HSE06 gives Rb3LuF6 (space group P21/c) a calculated min. direct gap of 8.20 eV. HSE06 predicts that AgAsLaPZn (space group P3m1) has a calculated min. direct gap of 1.09 eV. HSE06 predicts that AlSbSiTe (space group P3m1) has a calculated min. direct gap of 1.82 eV. Measurements on AlLiO4Si (α-eucryptite) find a density of 2.67 g/cm³. PBE0 predicts that alpha-eucryptite (AlLiO<sub>4</sub>Si) (space group R3) has a calculated min. direct gap of 7.89 eV, a density of 2.66 g/cm³ and a decomposition energy ΔE<sub>d</sub> (compound minus competing phases) of -21 meV atom⁻¹. HSE06+D3 predicts that Br<sub>14</sub>Pb<sub>5</sub>Sr<sub>3</sub>Te (space group Imm2) has a calculated min. direct gap of 2.80 eV and a density of 6.15 g/cm³. Experimentally, BaMgF4 (Cmc21) has an optical gap of 9.5 eV (absorption onset from transmission and excitation spectra) and a density of 4.539 g/cm³ (orthorhombic, 293 K, X-ray density). HSE06 predicts that BaMgF4 (space group Cmc21) has a calculated min. direct gap of 9.23 eV, a density of 4.45 g/cm³ and a decomposition energy ΔE<sub>d</sub> (compound minus competing phases) of 2 meV atom⁻¹. HSE06 gives antimony telluroiodide (SbTeI) (space group Pnma) a calculated min. direct gap of 1.58 eV. HSE06 gives CdCrSe<sub>2</sub> (space group I2<sub>1</sub>2<sub>1</sub>2<sub>1</sub>) a calculated min. direct gap of 1.12 eV.